Simulation summary

| Crystal | Space group | Case | experimental value | Functional | Remark | Result |
|---|---|---|---|---|---|---|
| LiAg4Zn4 | I4/mmm | - | - | HISS | - | DOS within ~0.2 eV of E_F 0.216 states/eV per atom |
| MgNb3S6 | P6322, hexagonal | - | - | r2SCAN | - | room-temperature resistivity 80.0 μΩ cm |
| RbPt2S3 | R-3m, rhombohedral | vacant Pt site (Va(Pt)), Wyckoff 9e, x = 0.5, y = 0, z = 0 | - | r²SCAN with HSE06 band edges | further charges may be stable | (2+/+) charge transition level above the VBM 0.41 eV; (2+/+) charge transition level below the CBM 1.76 eV; (+/0) charge transition level above the VBM 0.66 eV; (+/0) charge transition level below the CBM 1.51 eV |
| lanthanum fluoroselenide (LaSeF) | P63/mmc, hexagonal | - | - | PET-MAD-S 1.6 (machine-learned potential) | - | ΔH_f -3.36 eV atom⁻¹ |
| Hf5Ga3 | P63/mcm, hexagonal | under biaxial strain of +1.6% in the (0001) plane, other dimensions fixed | - | optB88-vdW | - | DOS within ~0.4 eV of E_F 0.782 states/eV per atom |
| ZnInGaTe4 | I-4 | - | - | r²SCAN with spin–orbit coupling | - | thermoelectric power of the undoped crystal at 600 K -361 uV/K; thermoelectric power of the undoped crystal at 900 K -244 uV/K |
| bismuth sesquioxide (Bi2O3) | P21/c, monoclinic | p-type carriers | - | r²SCAN with spin–orbit coupling | - | S (300 K, doping 1e+18 cm⁻³) 629 uV/K; S (300 K, doping 1e+19 cm⁻³) 432 uV/K; S (300 K, doping 1e+20 cm⁻³) 238 uV/K; S (300 K, doping 1e+21 cm⁻³) 65 uV/K |
| Ba3Sc4O9 | R-3 | - | - | SevenNet-0+D3(BJ) (machine-learned potential) | doubtful; without LO-TO splitting | ω_max(Γ) 710 cm^-1 |
| Al5Sb3Te3 | Pmm2, orthorhombic | under biaxial strain of +1.5% in the (001) plane, other dimensions fixed | - | HSE06 | - | theoretical E_g 1.43 eV |
| CsK2Br3 | P-3m1, trigonal | - | - | HSE06 | - | lowest Γ-point phonon frequency excluding acoustic modes (imaginary reported as negative) 42.50 cm^-1 |
| vivianite-type Co3(PO4)2·8H2O | - | - | refractive index = 1.581 (at 589 nm, least principal value) | r²SCAN+U+rVV10 shifted to the HSE06 gap | - | static refractive index n(0) 1.63; high-frequency dielectric constant ε_∞ 2.65; index of refraction at 589 nm 1.64; long-wavelength birefringence 0.033; double refraction for 589 nm light 0.034; V_d 66 |
| LiNdTi2O6 | Pmc21, orthorhombic | at T = 600 K | - | r2SCAN | - | cubic anharmonic force as a percentage of the harmonic force at classical thermal displacements 20; four-phonon scattering as a percentage of all scattering of heat-carrying phonons 8; percentage of lattice thermal conductivity from wave-like tunnelling 37 |
| Ag2NiTi2Se6 | P-31m, trigonal | - | - | r2SCAN | - | number of electrons in occupied 4d states per Ag atom 9.8; occupied Ag 4d band centre relative to the VBM -3.99 eV; number of electrons in occupied 3d states per Ni atom 8.5; occupied Ni 3d band centre relative to the VBM -2.58 eV; number of electrons in occupied 3d states per Ti atom 2.6; occupied Ti 3d band centre relative to the VBM -2.99 eV |
| Y2IrCu3Ga4 | P-4m2 | - | - | r2SCAN | - | electric field gradient V_zz at Y 1.44 ×10²¹ V/m²; (V_xx − V_yy)/V_zz at the Y site 0.79 |
| Ti2Pt8Si | Immm, orthorhombic | - | - | r2SCAN | - | electric field gradient V_zz at Ti -1.93 ×10²¹ V/m²; (V_xx − V_yy)/V_zz at the Ti site 0.60; size of the Ti NMR quadrupolar coupling C_Q 11.5 MHz; maximum titanium nuclear quadrupole resonance (NQR) frequency 2.38 MHz; electric field gradient V_zz at Si 4.82 ×10²¹ V/m²; (V_xx − V_yy)/V_zz at the Si site 0.47 |
| PtPbPO6 | P312, trigonal | - | - | MACE-MPA-0 (machine-learned potential) | - | incompressibility 88 GPa |
| Ir2PtGe4 | C2/m, monoclinic | - | - | r2SCAN | metallic, and in good metals electrons carry most of the heat | B/G ratio 2.19; speed of longitudinal sound waves 4.37 km s⁻¹; transverse speed of sound 2.33 km s⁻¹; average elastic wave velocity v_m 2.60 km s⁻¹; Debye temp. 296 K; theoretical minimum κ_L 0.73 W m-1 K-1 |
| Ca5Mg4N6 | P21/c, monoclinic | - | - | HSE06 | - | theoretical E_g 2.89 eV |
| SrV2SiO8 | P-3 | - | - | r2SCAN | - | effective mass of holes in the a–b plane 1.7 m_0; hole effective mass along c 33 m_0 |
| CsSbClF3 | I-42m, tetragonal | p-type carriers | - | HSE06 with spin–orbit coupling | - | S (300 K, doping 1e+18 cm⁻³) 626 uV/K; S (300 K, doping 1e+19 cm⁻³) 428 uV/K; S (300 K, doping 1e+20 cm⁻³) 230 uV/K; S (300 K, doping 1e+21 cm⁻³) 47 uV/K |
| Ca2Ag3Al4Sn | P-4m2, tetragonal | - | - | r2SCAN | - | calcium 3d density of states at the Fermi energy per eV per calcium atom 0.36; silver 4d density of states at the Fermi energy per eV per silver atom 0.061; aluminum 3p density of states at the Fermi energy per eV per aluminum atom 0.47; tin 5s density of states at the Fermi energy per eV per tin atom 0.038; tin 5p density of states at the Fermi energy per eV per tin atom 0.23 |
| Ti16MnC8As7 | P-6m2, hexagonal | spin polarisation off | - | r2SCAN | - | calculated density 5.70 g/cc; cohesive energy (E_coh) 5.86 eV atom⁻¹; density of states at the Fermi level 0.571 per eV per atom |
| Sc3SbTe2 | C2/c, monoclinic | - | - | r²SCAN+rVV10 | - | volume-normalised absorption cross-section of a small spherical particle in water over 400–700 nm 13 μm²/μm³; volume-normalised absorption cross-section of a small spherical particle in water over 700–1350 nm 16 μm²/μm³ |
| V2MoO8 | C2/m, monoclinic | at 4 gigapascals | V2MoO8 (Cmm2) at ambient pressure: volume = 13.18 Å³/atom (diffraction) | PBEsol | - | volume 12.1 Å^3/atom |